triclinic SrZnSn(PO4)2 (#2), In_Sn; r²SCAN with HSE06 band edges; emission width at 300 K (electron capture at charge 0): 0.73 eV
orthorhombic Ba2Au5In3 (#72); DFT-r2SCAN; states at Fermi level with spin-orbit coupling: 0.41 per eV per atom
tetragonal K3CdBr5 (#140); r²SCAN+rVV10; field gradient Vzz (Cd): -3.49 ×10²¹ V/m²; field gradient's asymmetry (Cd): 0.00
monoclinic Sr6Pd3Ag (#11); DFT-r2SCAN; states at the Fermi level per eV per atom of its element (Sr 4d): 0.48; states at the Fermi level per eV per atom of its element (Pd 4d): 0.066; states at the Fermi level per eV per atom of its element (Ag 4d): 0.020
orthorhombic Y2PtSi (#38); DFT (LDA); density of states within about 0.2 eV of the Fermi level: 0.670 states/eV per atom; mean Fermi velocity: 3.013 10⁵ m/s
tetragonal Ti3NbMo4 (#123); PET-OMat-S (machine-learned potential); volume: 16.1 Å³/atom
rhombohedral MnAlCr2Se6 (#146); DFT-r2SCAN; elastic constant (C15): -8.7 GPa
cubic Ag4RhF7 (#216); DFT-r2SCAN; energy of formation: -1.30 eV/atom
rhombohedral Sr2Al3Ge (#166); DFT-r2SCAN; plasma frequency: 4.45 eV; rms Fermi velocity: 6.47 ×10⁵ m/s; resistivity times mean free path: 17.6 ×10⁻¹⁶ Ω m²; lowest plasma frequency: 4.07 eV; highest plasma frequency: 4.63 eV; resistivity times mean free path along best axis: 16.5 ×10⁻¹⁶ Ω m²
TaO(AsO4) (P4/n); DFT-r2SCAN; net moment: 0.00 μB/atom
Fe2Rh3Pt2Ni (Pmm2); MACE-MPA-0 (machine-learned potential); bulk modulus: 215 GPa
Y3Ni2Cu9 (Immm); DFT-r2SCAN; theoretical band gap: 0.00 eV
hexagonal CeMgGa (#189); DFT-r2SCAN; plasmonic quality −ε1/ε2 at 633 nm: 0.19; sunlight absorbed by an opaque piece: 41 %; daylight through a 10 nm film: 21 %; width of hyperbolic range: 0.00 eV; mean interband ε2 from 800 to 2500 nm: 37
R3m MoS2(0001) on P-3m1 Ge2Sb2Te5(0001); r²SCAN+rVV10; work of separation: 0.281 J/m²; shortest distance across: 3.55 Å; interface dipole: 0.197 eV
tetragonal Sc2CoGaSe (#129); DFT-r2SCAN; electrons per atom (filled shells, Ga 4p): 2.7; band centre from the Fermi level (filled shells, Ga 4p): -2.47 eV; electrons per atom (filled shells, Se 4p): 4.8; band centre from the Fermi level (filled shells, Se 4p): -4.92 eV
Mn6SbO12 (R-3), at 600 K; r²SCAN+U; cubic forces at classical thermal displacements percent of harmonic: 22; four phonon percent of heat carrying phonons scattering: 5; tunnelling percent of conductivity: 52
TiO2(112) [I41/amd] on a SrSb2O6(10-12) [P-31m] substrate, fit 3; r²SCAN+rVV10 with HSE06 band edges; valence offset (film less substrate): 1.01 eV; conduction offset (film less substrate): -0.255 eV
KNa4Cu3F12 (Im-3); DFT-r2SCAN; field gradient's asymmetry (Cu): 0.07; quadrupole coupling size (Cu): 81.1 MHz; highest NQR line (Cu): 40.6 MHz; field gradient Vzz (F): 12.6 ×10²¹ V/m²; field gradient's asymmetry (F): 0.15
orthorhombic Pd7Se4 (#18); DFT-r2SCAN; shear modulus: 28.9 GPa; Young's modulus: 80.1 GPa; Poisson ratio: 0.39; density: 9.12 g/cm³; hydrostatic bulk modulus: 112 GPa; universal anisotropy index: 1.1; vs measured: density = 9.39 g/cm³ (annealed at 405 C)
trigonal TlPmGeBr6 (#149); r²SCAN+rVV10; hole mass (in the ab plane): 1.2 m_e; hole mass (along c): 2.1 m_e
LaPd2Sn (Pnma); DFT-r2SCAN; states at Fermi level with spin-orbit coupling: 0.31 per eV per atom
β-HgS (#216), Au_Hg, sublattice concentration 1/27; PBE0 (remark: doubtful: the run may have ended in a false, metastable or unconverged electronic or spin state); theoretical widest gap near the Fermi level: 0.285 eV; theoretical gap between filled and empty levels: 0.285 eV; net spin moment of the cell: 3 μB; largest spin moment on one atom: 0.336 μB; vs measured: HgS (F-43m): optical gap = 0.54 eV (film, absorption edge from transmission and reflection)
trigonal Ag2SnAs2 (#164); WC; theoretical band gap: 0.00 eV
monoclinic Sr2Si2Se5 (#14), H_i, at the chemical potential limit most favorable to the defect; r²SCAN+rVV10 with HSE06 band edges (remark: further charges may be stable); formation energy with Fermi level at valence band top (charge +1): 0.34 eV; formation energy with Fermi level at valence band top (charge -1): 3.14 eV